Calculated properties

[r²SCAN+rVV10] Y6SbAs3Se2 (space group C2/m): absorption cross section per unit volume of a small sphere in water from 400 to 700 nm = 9.8 μm²/μm³, absorption cross section per unit volume of a small sphere in water from 700 to 1350 nm = 16 μm²/μm³
[r²SCAN] Cs4TiO4 (cesium orthotitanate) (space group #2): E_form = -2.21 eV/atom
[r²SCAN] VPaRbO5 (space group #15): net magnetic moment μ = 0.12 μB/atom
[r²SCAN+U] MnNaKO2 (space group #66): mean on-site interatomic force constant (IFC) for K = 38 N/m, mean on-site interatomic force constant (IFC) for Na = 79 N/m, mean on-site interatomic force constant (IFC) for Mn = 172 N/m, mean on-site interatomic force constant (IFC) for O = 123 N/m
[r²SCAN+rVV10 with HSE06 band edges] tetragonal MgF2(101)/monoclinic SrGa4O7(100) heterostructure: valence-band edge of MgF2 above that of SrGa4O7 = -2.75 eV, conduction-band edge of MgF2 above that of SrGa4O7 = 2.51 eV
[G0W0 from r²SCAN] Pd3Ag (space group Cmmm), start: r²SCAN: G0W0 quasiparticle lifetime of electrons 2 eV above the Fermi level = 8.5 fs, electron inelastic mean free path λ at 2 eV in the G0W0 approximation = 10.9 nm, quasihole lifetime at 2 eV from one-shot GW = 1.7 fs, inelastic mean free path (IMFP) of 2 eV holes from G₀W₀ = 0.5 nm, electron inelastic mean free path λ at 5 eV in the G0W0 approximation = 3.1 nm, single-shot GW IMFP of majority-spin electrons divided by that of minority-spin electrons at 2 eV = 1.5
[r²SCAN] GaAu8Sb2 (space group #12): interband imaginary permittivity ε″ at 0.5 eV = 103, interband imaginary permittivity ε″ at 0.75 eV = 62, interband imaginary permittivity ε″ at 1 eV = 52, interband imaginary permittivity ε″ at 1.25 eV = 44, interband imaginary permittivity ε″ at 1.5 eV = 34, interband imaginary permittivity ε″ at 2 eV = 20
[r²SCAN] Al2Au5 (space group #15): DOS at EF = 0.25 per eV per atom
[r²SCAN] La3AgIn3Ge2 (space group P-62m): mean atomic volume = 25.6 Å³/atom
[r²SCAN] cubic strontium fluoride: relative energy of the rutile phase = 135 meV atom⁻¹
[r²SCAN] Ir6MoV (space group #187): E_form = -0.46 eV/atom
[SevenNet-0 (machine-learned potential)] tetragonal calcium chloride, indium at the calcium position (In_{Ca}), substitution level 1/8: energy of substitution = 4.43 eV
[r²SCAN+rVV10] WV2Se4S2 (space group #156): net magnetic moment μ = 0.00 μB/atom
[HSE06] CdS (space group R3m), (11-20) surface, 6.2 Å film: theoretical lowest direct band-gap energy E_dir = 2.881 eV; vs experiment: bulk CdS (P63mc): band gap = 2.58 eV (at 1.3 K)
[r²SCAN+rVV10] F-43m GaP(100) on P4/nmm WO3(001): W_sep = 1.18 J/m2, shortest interatomic distance across the interface = 1.91 Å, interface dipole (ID) = -0.165 eV
[r²SCAN+U] NpPO4 (space group #14): width of the fully spin-polarized energy window below the VBM = 0.06 eV, energy separation between the spin-up and spin-down conduction band minima = 0.09 eV
[r²SCAN] YPdPtAl (space group P-3m1): theoretical band gap including spin-orbit coupling = 0.00 eV
[r²SCAN+rVV10] TaNi2Te3 bilayer (remark: this method failed a lab check: work of separation): work of separation W_sep = 0.351 J/m2
[r²SCAN+rVV10 with HSE06 band edges] VOF3 (space group P21/c), O on F's site, site 4e at 0.15 0.64 0.05: no. of unpaired electrons for defect charge +2 = 1, no. of unpaired electrons for defect charge +1 = 0.00, no. of unpaired electrons for defect charge 0 = 1, no. of unpaired electrons for defect charge -1 = 0.00
[HSE06] Ga2Y6N (space group #225): theoretical VBM–CBM gap = 0.00 eV
[r²SCAN+rVV10] C15H16N2O3 (space group #2): nearest-neighbour C–H distance = 1.08 Å, nearest-neighbour C–O distance = 1.22 Å, nearest-neighbour C–N distance = 1.34 Å, NN C–C separation = 1.36 Å
[r²SCAN] Al7YN8 (space group #8): κL along a at 300 K (BTE, r2SCAN) = 39.45 W/(m·K), κph(300 K) parallel to b from the Peierls–Boltzmann equation at the r²SCAN level = 42.90 W/(m·K), lattice thermal conductivity κL in the c direction at 300 K from the phonon BTE with the r2SCAN functional = 40.85 W/(m·K), phonon mean free path at which the normalized cumulative κL reaches 0.5 (BTE with r2SCAN, T = 300 K) = 123.3 nm, mean κ_lat at 300 K with no phonon–isotope scattering (r2SCAN phonon BTE) = 41.02 W/(m·K), four-phonon contribution to the total scattering rate of heat-carrying phonons at 300 K (BTE, r2SCAN) = 2.0 %
[r²SCAN] CaNi2Si (space group P63/mmc): interband imaginary permittivity ε″ at 0.5 eV = 21, interband imaginary permittivity ε″ at 0.75 eV = 8.2, interband imaginary permittivity ε″ at 1 eV = 5.7, interband imaginary permittivity ε″ at 1.25 eV = 10, interband imaginary permittivity ε″ at 1.5 eV = 14, interband imaginary permittivity ε″ at 2 eV = 9.3
[r²SCAN+U] NiSrP2O7 (space group #14), at a temperature of 600 K: phonon frequency below which 50% of the heat is carried = 58 1/cm, phonon frequency below which 90% of the heat is carried = 172 1/cm
[r²SCAN] Ga2Cu2LaCa (space group #164): width of the photon-energy range with hyperbolic dispersion = 0.00 eV, mean interband ε″ (800–2500 nm) = 31
[HSE06] tetragonal CsPb2Cl5 (space group I4/mcm), (102) surface, ending in Pb over 2 Cl, from the bulk band edges: CBM depth below vacuum = 2.20 eV
[r²SCAN] ordered TiIn0.8Al0.2 (space group #123): net magnetic moment μ = 0.00 μB/atom
[r²SCAN with spin–orbit coupling] C14H13Ag2NO5P2 (space group #2): band gap Eg including spin-orbit coupling (r2SCAN) = 2.89 eV
[r²SCAN] Zn3Au2Zr (space group #191): reflectivity at 450 nm = 43 %, reflectivity at 550 nm = 49 %, reflectivity at 633 nm = 54 %, reflectivity at 650 nm = 55 %
[r²SCAN+U+rVV10] Tl2CoCl4 (space group P21/m): mean Bader atomic volume of thallium = 30.6 Å3, mean Bader atomic volume of cobalt = 12.2 Å3, mean Bader atomic volume of chlorine = 30.3 Å3
[r²SCAN] MoBa3O6 (space group #12): bulk modulus = 99 GPa
[vdW-DF-cx] PbSnO3 (lead metastannate) (space group #140), +0.75% isotropic strain within the (001) plane: theoretical VBM–CBM gap = 1.48 eV; vs experiment: unstrained PbSnO3 (Fd-3m): band gap = 2.8 eV (powder, UV-vis diffuse reflectance)